In the lab, SrF2 (Fm-3m) at ambient pressure shows a longitudinal speed of sound of 5.208 km/s (300 K, Hill average of single-crystal elastic constants) and a Debye temperature of 380 K. In the lab, SrF2 (cubic, Fm-3m) at ambient pressure shows a Poisson's ratio of 0.29 (293 K, polycrystal average from single-crystal data). In the lab, SrF2 (fluorite, Fm-3m) at ambient pressure shows a transverse speed of sound of 2.856 km/s (295 K, Hill average of single-crystal constants, ultrasonic pulse). We ran PBEsol on cubic strontium difluoride (Fm-3m) (at 6 GPa) and found that its Poisson's ratio (Hill) is 0.333, its longitudinal acoustic velocity (polycrystalline average) is 5.660 km s⁻¹, its transverse elastic wave velocity in the polycrystal is 2.832 km s⁻¹ and its Debye characteristic temperature from elastic data is 385.0 K.
When half-Heusler LuPdSb (F-43m) is calculated with PBEsol, the Poisson's ratio (Hill) is 0.293, the longitudinal acoustic velocity (polycrystalline average) is 4.122 km s⁻¹, the transverse elastic wave velocity in the polycrystal is 2.230 km s⁻¹ and the Debye characteristic temperature from elastic data is 263.6 K.
In the lab, Ag (Fm-3m) shows a Poisson's ratio of 0.38 (fcc), a longitudinal speed of sound of 3.6 km/s (isotropic), a transverse speed of sound of 1.59 km/s (polycrystal, 293 K) and a Debye temperature of 226 K. When metallic silver is calculated with PET-OMAD-S (machine-learned potential), the Poisson's ratio (Hill) is 0.339, the longitudinal acoustic velocity (polycrystalline average) is 3.930 km s⁻¹, the transverse elastic wave velocity in the polycrystal is 1.941 km s⁻¹ and the Debye characteristic temperature from elastic data is 254.3 K.
In experiments on Si (Fd-3m), the Poisson's ratio is 0.28 (cubic), the microindentation hardness is 1150 kgf/mm², the longitudinal speed of sound is 9 km/s (cubic), the transverse speed of sound is 5.39 km/s (single crystal) and the Debye temperature is 640 K. We ran PBE on diamond cubic Si (Fd-3m) and found that its Poisson's ratio (Hill) is 0.215, its empirical Vickers hardness estimate is 9.433 GPa, its longitudinal acoustic velocity (polycrystalline average) is 8.681 km s⁻¹, its transverse elastic wave velocity in the polycrystal is 5.232 km s⁻¹ and its Debye characteristic temperature from elastic data is 630.0 K.
Experimentally, NaI (Fm-3m) has a Poisson's ratio of 0.28, a longitudinal speed of sound of 2.731 km/s (NaCl structure, polycrystal, derived from elastic constants and density, VRH average), a transverse speed of sound of 1.518 km/s (NaCl structure, polycrystal, derived from elastic constants and density, VRH average) and a Debye temperature of 156.1 K (NaCl structure, from elastic constants, zero pressure). We ran PBE on cubic sodium iodide (Fm-3m) and found that its Poisson's ratio (Hill) is 0.268, its longitudinal acoustic velocity (polycrystalline average) is 2.712 km s⁻¹, its transverse elastic wave velocity in the polycrystal is 1.528 km s⁻¹ and its Debye characteristic temperature from elastic data is 154.9 K.
We ran PBEsol on rock-salt MgSe (Fm-3m) and found that its Poisson's ratio (Hill) is 0.222, its longitudinal acoustic velocity (polycrystalline average) is 5.414 km s⁻¹, its transverse elastic wave velocity in the polycrystal is 3.236 km s⁻¹ and its Debye characteristic temperature from elastic data is 391.2 K.
We ran PBEsol on B3 beryllium selenide and found that its Poisson's ratio (Hill) is 0.224, its longitudinal acoustic velocity (polycrystalline average) is 5.911 km s⁻¹, its transverse elastic wave velocity in the polycrystal is 3.524 km s⁻¹ and its Debye characteristic temperature from elastic data is 452.3 K.
Measurements on KF (Fm-3m) find a Poisson's ratio of 0.283 (rock salt, 300 K, Hill average of single-crystal constants, ultrasonic pulse), a longitudinal speed of sound of 4.63 km/s (NaCl structure, polycrystal, derived from elastic constants and density, VRH average), a transverse speed of sound of 2.587 km/s (298 K) and a Debye temperature of 336 K (calorimetric, low-temperature limit). When KF (Fm-3m) is calculated with PBE, the Poisson's ratio (Hill) is 0.259, the longitudinal acoustic velocity (polycrystalline average) is 4.604 km s⁻¹, the transverse elastic wave velocity in the polycrystal is 2.625 km s⁻¹ and the Debye characteristic temperature from elastic data is 320.6 K.
As measured, CsI (CsCl type, Pm-3m) has a Poisson's ratio of 0.26, a longitudinal speed of sound of 2.225 km/s (286 K, Hill average from single-crystal constants, ultrasonic pulse) and a transverse speed of sound of 1.276 km/s (286 K, Hill average of single-crystal elastic constants, ultrasonic pulse). As measured, CsI (Pm-3m) has a Debye temperature of 127 K. We ran PBEsol on rock-salt caesium iodide and found that its Poisson's ratio (Hill) is 0.307, its longitudinal acoustic velocity (polycrystalline average) is 2.031 km s⁻¹, its transverse elastic wave velocity in the polycrystal is 1.071 km s⁻¹ and its Debye characteristic temperature from elastic data is 93.24 K.
Measurements on InSb (F-43m) find a Poisson's ratio of 0.298 (isotropic average of measured elastic constants), a longitudinal speed of sound of 3.4 km/s, a transverse speed of sound of 1.91 km/s (293 K) and a Debye temperature of 200 K (zincblende, 0 K). When zinc-blende InSb (F-43m) is calculated with PET-OMAD-S (machine-learned potential), the Poisson's ratio (Hill) is 0.292, the longitudinal acoustic velocity (polycrystalline average) is 3.754 km s⁻¹, the transverse elastic wave velocity in the polycrystal is 2.035 km s⁻¹ and the Debye characteristic temperature from elastic data is 207.4 K.
As measured, BAs (F-43m) has a Poisson's ratio of 0.22 (cubic), a microindentation hardness of 19 GPa (sphalerite, approximate value) and a Debye temperature of 800 K (zincblende). When cubic BAs (F-43m) is calculated with PBEsol, the Poisson's ratio (Hill) is 0.152, the empirical Vickers hardness estimate is 19.30 GPa, the longitudinal acoustic velocity (polycrystalline average) is 7.720 km s⁻¹, the transverse elastic wave velocity in the polycrystal is 4.947 km s⁻¹ and the Debye characteristic temperature from elastic data is 677.3 K.
Experimentally, ScAl3 (Pm-3m) has a Poisson's ratio of 0.201. We ran PBEsol on L12 ScAl3 (Pm-3m) and found that its Poisson's ratio (Hill) is 0.183, its longitudinal acoustic velocity (polycrystalline average) is 7.816 km s⁻¹, its transverse elastic wave velocity in the polycrystal is 4.867 km s⁻¹ and its Debye characteristic temperature from elastic data is 623.0 K.
As measured, GaP (F-43m) has a Poisson's ratio of 0.31 (single crystal), a longitudinal speed of sound of 6.32 km/s (298 K), a transverse speed of sound of 3.75 km/s and a Debye temperature of 450 K (zincblende, 0 K). We ran PET-OMAD-S (machine-learned potential) on gallium monophosphide and found that its Poisson's ratio (Hill) is 0.260, its longitudinal acoustic velocity (polycrystalline average) is 5.761 km s⁻¹, its transverse elastic wave velocity in the polycrystal is 3.281 km s⁻¹ and its Debye characteristic temperature from elastic data is 399.3 K.
We ran PBEsol on rock-salt barium monotelluride (at 3 GPa) and found that its Poisson's ratio (Hill) is 0.305, its longitudinal acoustic velocity (polycrystalline average) is 3.559 km s⁻¹, its transverse elastic wave velocity in the polycrystal is 1.884 km s⁻¹ and its Debye characteristic temperature from elastic data is 185.2 K.
Experimentally, AlSb (F-43m) has a Poisson's ratio of 0.268 (isotropic average of measured elastic constants), a longitudinal speed of sound of 4.85 km/s (298 K), a transverse speed of sound of 2.84 km/s and a Debye temperature of 292 K (zincblende, 300 K). When aluminium antimonide is calculated with PET-OMAD-S (machine-learned potential), the Poisson's ratio (Hill) is 0.244, the longitudinal acoustic velocity (polycrystalline average) is 4.521 km s⁻¹, the transverse elastic wave velocity in the polycrystal is 2.632 km s⁻¹ and the Debye characteristic temperature from elastic data is 282.5 K.
Experiment gives AlP (F-43m) at ambient pressure a Debye temperature of 687 K (300 K). We ran PBEsol on B3 aluminum monophosphide (at 4.5 GPa) and found that its Poisson's ratio (Hill) is 0.310, its longitudinal acoustic velocity (polycrystalline average) is 8.182 km s⁻¹, its transverse elastic wave velocity in the polycrystal is 4.290 km s⁻¹ and its Debye characteristic temperature from elastic data is 530.7 K.